r2SCAN+rVV10 gives SnP2Se3S3 (R3) a mean Bader basin volume V_Bader of Sn of 16.5 Å³, a mean Bader basin volume V_Bader of P of 13.1 Å³, a mean Bader basin volume V_Bader of Se of 30.1 Å³ and a mean Bader basin volume V_Bader of S of 29.1 Å³.
Measurements on AlGaO3 (alloy, R-3c) find a band gap of 6.45 eV (film, XPS energy-loss onset). HSE06 gives monoclinic AlGaO3 a computed E_g (direct) of 5.20 eV and a bandgap calculated with spin–orbit coupling (SOC) of 5.14 eV.
PET-MAD-S 1.6 (machine-learned potential) gives Be4HgS5 (R3m) (remark: without LO-TO splitting) a highest phonon wavenumber at q = 0 (without LO–TO splitting) of 653 cm⁻¹.
r2SCAN+U gives Mn2SnO6 (Pnma) an atomic volume of 11.1 A^3/atom.
r²SCAN predicts that NpSr3Na2O6 (C2/m) has a modulus of the Np atomic spin moment with SO coupling of 2.49 μ_B.
r²SCAN gives RuHfCaO6 (P-31c) a magnetization of 0.20 T and a spin polarization ratio at the Fermi level of 100 %.
r2SCAN+rVV10 predicts that CsKOHI (P21/m) has an O–H nearest-neighbor distance of 0.97 angstrom, a K–O nearest-neighbor distance of 2.56 angstrom, a Cs–O nearest-neighbor distance of 3.03 angstrom and a H–I nearest-neighbor distance of 3.30 angstrom.
r2SCAN+rVV10 gives ZrAg2SrCl8 (P-1) an occupation n_4d per Ag atom of 9.9, an Ag 4d-band center vs. VBM (occupied states) of -1.73 eV, an occupation n_4d per Zr atom of 2.4, an occupation n_3p per Cl atom of 5.5 and a Cl 3p-band center vs. VBM (occupied states) of -2.80 eV.
MACE-MPA-0 (machine-learned potential) gives Pb2HfMgO6 (F-43m) a formation energy of -1.85 eV per atom.
r²SCAN gives Ga4Ir2ScY (Amm2) a plasma frequency ω_p of 4.66 eV, an RMS Fermi velocity of 5.06 ×10⁵ m/s, a resistivity–mean free path product (ρλ) of 12.3 ×10⁻¹⁶ Ω m², a ħω_p,min of 4.27 eV, a max. plasma freq. of 5.35 eV and an electrical resistivity times electron mean free path (ρ·λ) for transport along the best axis of 9.74 ×10⁻¹⁶ Ω m².
r2SCAN+U+rVV10 gives UFeCl6 (C2/m) an electron effective mass m* of 16.00 m₀.
r²SCAN gives amorphous SiPOx (Si:P = 77:23) (remark: a learned potential made the glass) a dielectric constant κ (static) of 4.090.
r²SCAN predicts that ZnAu4Y2Si3 (P-4m2) has a reflectivity at 450 nm of 49 %, a reflectivity at 550 nm of 48 %, a reflectivity at 633 nm of 43 % and a reflectivity at 650 nm of 43 %.
r²SCAN gives NiGe (Pmmn) a lowest optical-branch frequency at the BZ center (negative for an imaginary mode) of 122.9 cm⁻¹.
r²SCAN gives Sc6P2Se3S (C2/m) a plasma frequency ω_p of 3.60 eV, an RMS Fermi velocity of 4.94 ×10⁵ m/s, a resistivity–mean free path product (ρλ) of 19.7 ×10⁻¹⁶ Ω m², a ħω_p,min of 2.83 eV, a max. plasma freq. of 4.11 eV and an electrical resistivity times electron mean free path (ρ·λ) for transport along the best axis of 15.6 ×10⁻¹⁶ Ω m².
r2SCAN+rVV10, from the optical spectrum predicts that In2Cs3Sb2 (Immm) has a free-carrier plasma energy of 1.42 eV.
r2SCAN shifted to the HSE06 gap gives Pd4Zr3Sb4 (I-42m) a n_o(589 nm) of 5.51 and an index of refraction for c-polarized light (589 nm) of 5.99.
r2SCAN+SOC predicts that CrAl2S4 (Imma) has a MCA constant of 0.38 MJ/m³ and an E_MAE of 0.31 meV per magnetic atom.
r²SCAN gives VGaO4 (Cmcm) a shear modulus G of 63.6 GPa, an E of 160 GPa, a ν of 0.26, a calculated density of 4.46 g/cm³, a bulk modulus under hydrostatic loading of 107 GPa and a universal anisotropy index A^U of 0.33.
rMS-RPBEl predicts that beta-HgS (F-43m) (+3.6% shear strain between [110] and [001]) has a ΔE vs. the undeformed cell of 2.658 meV per atom and a τ_shear of 0.889 GPa.
a learned potential, on a structure that the potential relaxed and DFT didn't gives Ti2In2O7 (Fd-3m) a MLIP-relaxed volume (no DFT relaxation) of 10.99 A^3/atom, an E_f (MLIP energy and geometry, not DFT-relaxed) of -2.543 eV per atom and a MLIP energy above competing phases (MLIP-relaxed structure, no DFT relaxation) of 110 meV per atom.
Measurements on ScSb (Fm-3m) find a formation enthalpy of -224 kJ/mol (298 K, direct synthesis calorimetry). r2SCAN+rVV10 predicts that B1 ScSb has a formation energy of -1.13 eV per atom.
r2SCAN with HSE06 band edges predicts that a Be_Mg center in BeMgSi2P4 (I-4) (in the growth limit that most favours this defect) has a defect formation enthalpy with the Fermi energy at midgap of -0.09 eV.
mBEEF gives In2HgPt3 (P4/mmm) a computed E_gap of 0.00 eV.
r²SCAN predicts that Sn3NiCa (Cmmm) has an elastic stiffness constant C44 of 20.6 GPa, an elastic stiffness constant C55 of 34.1 GPa and an elastic stiffness constant C66 of 36.0 GPa.
r²SCAN predicts that the (010) facet of Ag2Mg2Li (Cmcm) has a surface energy γ of 0.81 J/m2.
r²SCAN gives PdNaF4 (P21/c) a net magnetization of 0.00 Bohr magnetons per atom.
r²SCAN predicts that Nb4C3N (Pm-3m) has a net magnetization of 0.00 Bohr magnetons per atom.
r²SCAN predicts that ErNiGa4 (Cmcm) has an elastic stiffness constant C11 of 175 GPa, an elastic stiffness constant C12 of 51.9 GPa, an elastic stiffness constant C13 of 85.8 GPa, an elastic stiffness constant C22 of 194 GPa, an elastic stiffness constant C23 of 61.0 GPa and an elastic stiffness constant C33 of 149 GPa.
HSE06 predicts that Rb6GeF12 (R-3) has a largest magnitude of the magnetisation integrated over one F-centred atomic sphere of 0.34 μ_B.
SCAN+rVV10 predicts that NaTlS2 (P-6m2) has a formation energy of -0.56 eV per atom.
When BaO (Fm-3m) is measured, the smallest direct gap is 3.98 eV (NaCl type, single crystal, 2 K, direct gap at X point). r2SCAN+rVV10 gives rock-salt BaO (Fm-3m) a computed E_g (direct) of 2.27 eV.